DFT results

r²SCAN and r²SCAN+rVV10 gives SeS₂ (space group C2) (remark: signs depend on the cell's orientation) a Pockels coefficient r63 of -3.21 pm/V, a Pockels coefficient r43 of -2.97 pm/V, a Pockels coefficient r52 of -1.81 pm/V, a Pockels coefficient r12 of -1.67 pm/V, a Pockels coefficient r41 of -1.39 pm/V and a Pockels coefficient r32 of -1.12 pm/V.
WC predicts that CoB (space group P63/mmc) (on the lattice of IrB) (remark: doubtful) has an electronic density of states near the Fermi level (within about 0.2 eV) of 0.330 states/eV per atom, a Fermi-surface average of v_F of 3.468 10⁵ m/s and a maximum local spin moment of 0.000 Bohr magnetons.
PBEsol predicts that Pt₂Mo (space group I4/mmm) has a B_0 of 286 GPa.
r²SCAN and r²SCAN+rVV10 gives UH₄C₈O₆ (space group P-1) a high-frequency dielectric constant of 3.37, an ionic dielectric constant of 1.71, a refractive index (RI) of 1.84, a n_max − n_min of 0.468, a normal-incidence reflectance below the band gap of 0.087 and an electronic polarizability α_e of 22.9 Å³ per formula unit.
r²SCAN+rVV10 with HSE06 band edges gives PdGa(100) (P2₁3) on top of ZrO₂(100) (Pca2₁) (remark: this method failed a lab check: a barrier's change between two metals on one substrate) a Φ_Bn of 1.10 eV and a Φ_Bp of 4.40 eV.
r2SCAN predicts that Pb₄Ni₃Pt₂ (space group P3m1) (pressurized to 3 GPa) has an a of 4.286 Å, a cell parameter along the c axis of 10.48 Å, a mass density of 13.89 g/cm³, an average nearest-neighbor distance ⟨d_NN⟩ of 2.618 Å, a smallest first-neighbour distance of nickel of 2.482 Å and a longest Ni bond length in the first coordination shell of 2.834 Å.
PBEsol gives CdPbSTe (space group R3m) a hole conductivity effective mass (directional harmonic mean) of 0.502 mₑ, a Voigt–Reuss–Hill shear modulus of 9.30 GPa, an aggregate Young's modulus Y (VRH) of 24.89 GPa, a C11 of 63.74 GPa and a C12 of 47.70 GPa.
r2SCAN gives V₂SnO₆ (space group P4₂/mnm) (temperature: 300, grain: 20) (remark: without scattering by spins) a maximum directional lattice thermal conductivity at 300 K from the Boltzmann transport equation with r2SCAN of 6.37 W/(m K), an average lattice thermal conductivity κ_L at 300 K without isotope scattering (Boltzmann transport equation, r2SCAN) of 6.30 W/(m K), a κ_L along a at 300 K (BTE, r2SCAN) of 6.37 W/(m K), a lattice contribution to the thermal conductivity along b at 300 K (Boltzmann transport, r2SCAN meta-GGA) of 6.37 W/(m K) and a lattice thermal conductivity along the c axis at 300 K (BTE, r2SCAN) of 6.00 W/(m K).
r²SCAN with spin–orbit coupling gives positive charge carriers (holes) in ordered MgSe₀.₅S₀.₅ (space group P-4m2) a S at carrier concentration 1e+18 cm⁻³ and T = 300 K of 613 μV/K, a S at carrier concentration 1e+19 cm⁻³ and T = 300 K of 420 μV/K, a S at carrier concentration 1e+20 cm⁻³ and T = 300 K of 254 μV/K and a S at carrier concentration 1e+21 cm⁻³ and T = 300 K of 136 μV/K.
r2SCAN predicts that ordered BeTe₀.₅S₀.₅ (space group I-42d) has a formation enthalpy of -0.77 eV/atom.
HSE06+D3 predicts that hexagonal Laves phase Fe₂Nb has a formation enthalpy of 0.06 eV/atom. Measurements on it find a formation enthalpy of -11.1 kcal/mol (298 K).
r²SCAN+U, of the electrons alone, at long wavelengths predicts that γ′-V₂O₅ has a n_max − n_min of 0.442 and a refractive index (RI) of 2.222. When V2O5 (Pmmn) is measured, the refractive index is 2.42.
r2SCAN gives Pd₆TiTe (space group P4/mmm) a C11 of 216 GPa, a C12 of 143 GPa, a C13 of 123 GPa, a C33 of 203 GPa, a C44 of 37.8 GPa and a C66 of 81.2 GPa.
HSE06 with spin–orbit coupling gives electrons in the conduction band of ZnCd₂MgO₄ (space group Imma) a S at carrier concentration 1e+18 cm⁻³ and T = 300 K of -300 μV/K, a S at carrier concentration 1e+19 cm⁻³ and T = 300 K of -125 μV/K and a S at carrier concentration 1e+20 cm⁻³ and T = 300 K of -33 μV/K.
r2SCAN gives CoTi₂Zr (space group P4/mmm) a minimum titanium–cobalt bond distance d_min of 2.61 Å and a minimum zirconium–titanium bond distance d_min of 3.01 Å.
r²SCAN+rVV10 predicts that a neutral Cs vacancy in CsPd2Bi2 (space group C2/m) (Cs-rich) has a formation energy before relaxation of 2.32 eV and a net moment change of 0.0 Bohr magnetons.
r²SCAN+rVV10 predicts that ScYSbTe (space group R3m) has a B_0 of 67 GPa.
r2SCAN predicts that SnZn₂Rh₄Mn (space group P4/mmm) has a largest sphere-integrated spin magnetic moment of 3.95 Bohr magnetons.
r2SCAN predicts that the (11-1) face of ScO₂ (space group C2/m) has a surface energy of 1.02 J m-2.
r²SCAN+rVV10 gives CrPSe₄ (space group C2/m) a mean phonon frequency ⟨ω⟩ for Cr atoms of 225 cm⁻¹, a mean phonon frequency ⟨ω⟩ for P atoms of 363 cm⁻¹ and a mean phonon frequency ⟨ω⟩ for Se atoms of 146 cm⁻¹.
r²SCAN-L gives SnCd₂PbSe₄ (space group Fmmm) (remark: doubtful: it includes the strain energy of another functional's geometry) a formation enthalpy of -0.57 eV/atom.
r²SCAN+U gives Ta₂Mn₂O₇ (space group C2/m) a C46 of 3.5 GPa.
r2SCAN predicts that AlGaScN₃ (space group I4mm) (pressurized to 4 GPa) has a calculated direct gap E_g,dir of 1.221 eV.
WC predicts that Li3Sb (space group Pm-3n) has a mean atomic volume of 17.8 Å^3/atom. When Li3Sb (Fm-3m) is measured, the volume is 17.64 Å³/atom (diffraction).